Computed values

Task: estimate the HSE06 result for Ce4NbO10 (space group R-3m, No. 166).
Answer: calculated bandgap 0.00 eV

Q: What does HSE06 give for In3GaP4 (space group P-43m, No. 215)?
A: The calculated bandgap is 1.57 eV.
Experiment gives In0.75Ga0.25P (P63mc) a band gap of 1.6 eV (nanostructure, 10 K, photoluminescence assigned to band-to-band emission).

Q: What does WC give for B27 titanium monosilicide (under biaxial strain of +1% in the (001) plane)?
A: The calculated bandgap is 0.00 eV.
Measurements on unstrained TiSi (Pnma) find a band gap of 0 eV (metallic, no gap).

Q: What does HSE06 give for Y2ScInN4 (space group Fmmm, No. 69)?
A: The calculated bandgap is 1.88 eV.

Task: estimate the r²SCAN+rVV10 result for Rb2K2OBr2 (space group I4/mmm, No. 139).
Answer: calculated bandgap 1.23 eV

Task: estimate the HSE06 result for BaF3 (space group R-3m, No. 166).
Answer: calculated bandgap 2.97 eV

Task: estimate the HSE06 result for MgBeSc2O5 (space group Pbam, No. 55).
Answer: calculated bandgap 5.93 eV

Q: What does AM05 give for Ag3Ni (space group P4/mmm)?
A: The calculated bandgap is 0.00 eV.

Task: estimate the PBEsol result for WCo4Pt (space group F-43m).
Answer: calculated bandgap 0.00 eV

Task: estimate the HSE06 result for K2NiF4-type distrontium titanate.
Answer: calculated bandgap 3.57 eV
Experimentally, it has an optical gap of 3.46 eV (from a Tauc plot for an indirect gap, at an unstated temperature, by diffuse reflectance, on a powder).

Task: estimate the GW (G0W0@r²SCAN) result for chalcopyrite BeSiAs2 (space group I-42d, No. 122).
Answer: calculated bandgap 1.64 eV

Q: What does r2SCAN give for gray As (space group R-3m) (-1% uniaxial strain along [1-100])?
A: The calculated bandgap is 0.00 eV.
Experimentally, unstrained As (grey amorphous) has a band gap of 1.2 eV (300 K).

Task: estimate the WC result for WO3 (tungstia) (space group Pbcm, No. 57).
Answer: calculated bandgap 1.10 eV
As measured, WO3 (monoclinic, P21/c) has a band gap of 2.8 eV.

Q: What does r2SCAN give for NpTa4O12 (space group I4/mmm, No. 139)?
A: The calculated bandgap is 1.57 eV.

Q: What does r2SCAN give for SrInAlO4 (space group Pna21)?
A: The calculated bandgap is 2.75 eV.

Q: What does DSH give for tetragonal scheelite bismuth vanadium tetraoxide (under biaxial strain of +0.8% in the (001) plane)?
A: The calculated bandgap is 4.06 eV.

Task: estimate the HSE06+D3 result for DyBrF2 (space group R-3m, No. 166) (remark: 4f levels left out).
Answer: calculated bandgap 6.34 eV

Task: estimate the HSE06 result for Ba6HfTi3O14 (space group Amm2, No. 38).
Answer: calculated bandgap 3.42 eV

Q: What does r2SCAN give for In8GaSn2 (space group Immm, No. 71)?
A: The calculated bandgap is 0.00 eV.

Q: What does HSE06 give for a random alloy of La0.5Dy1.5O3 (space group Ia-3) (remark: 4f levels left out)?
A: The calculated bandgap is 5.22 eV.

Task: estimate the HSE06 result for Cs2Rb2BeAs2 (space group R-3m, No. 166).
Answer: calculated bandgap 1.42 eV

Q: What does r2SCAN give for SrCaMgPBi (space group Cmc21)?
A: The calculated bandgap is 1.03 eV.

Q: What does HSE12s give for half-Heusler MgPtSb (under biaxial strain of +1% in the (110) plane)?
A: The calculated bandgap is 0.00 eV.

Task: estimate the HSEsol result for SrAs2Te8Se2 (space group C2221).
Answer: calculated bandgap 0.86 eV

Q: What does r2SCAN give for oldhamite (calcium monosulfide)?
A: The calculated bandgap is 2.81 eV.
In the lab, it shows a band gap of 4.4 eV (indirect).

Q: What does HSE06 give for CePm2SmN4 (space group P2/m, No. 10) (remark: 4f levels left out)?
A: The calculated bandgap is 0.00 eV.

Task: estimate the WC result for Sc2InBN4 (space group Pm, No. 6).
Answer: calculated bandgap 1.14 eV

Task: estimate the PBEsol result for Ta2AgPd3 (space group Pm, No. 6).
Answer: calculated bandgap 0.00 eV

Q: What does HSE06 give for BiTa7O19 (space group P-6c2, No. 188)?
A: The calculated bandgap is 4.45 eV.

Task: estimate the HSE06 result for Y2Pd2Ge (space group Immm, No. 71) (at the lattice parameters of La2Pd2Ge).
Answer: calculated bandgap 0.00 eV

Q: What does DSH give for C2ZnN2Se2 (space group C2/m, No. 12) (P = 0.5 GPa)?
A: The calculated bandgap is 3.31 eV.

Q: What does r2SCAN give for YCuSb2 (space group P4/nmm, No. 129)?
A: The calculated bandgap is 0.00 eV.